First-principles data

## Mg2NiCo2O5 (space group P-1), transition: Curie
r²SCAN+U fit to orders, Monte Carlo results
Curie temperature by the fit to orders: 121 K

## ordered GeSb0.5P1.5 (space group Pnma)
r2SCAN meta-GGA results
volume: 24.6 Å³/atom

## ZrBeSi (space group P-6m2)
r2SCAN meta-GGA results
resistivity at 300 K of a square wire 8 nm wide in r2SCAN: 60.7 μΩ cm

## Ba2Rh5B4(113) slab (space group Fddd)
r2SCAN meta-GGA results
work function: 2.42 eV

## 2H-CuScO2 (space group P63/mmc)
r2SCAN meta-GGA results
volume: 12.8 Å³/atom
measured: volume 12.78 Å³/atom (11 K, diffraction)

## berdesinskiite (TiV2O5)
r2SCAN meta-GGA results
formation energy: -2.89 eV/atom

## TlSbCl6 (space group R-3)
HSE06 hybrid DFT results
calculated least direct gap: 3.21 eV

## NH4Cl (space group P-43m)
r²SCAN+rVV10 results
density: 1.62 g/cm³
energy above competing phases: -92 meV/atom
cohesive energy: 3.28 eV/atom
measured: NH4Cl (solid, Pm-3m): density 1.527 g/cm³ (298 K, cubic), cohesive energy 1780 kJ/mol (standard enthalpy of atomization)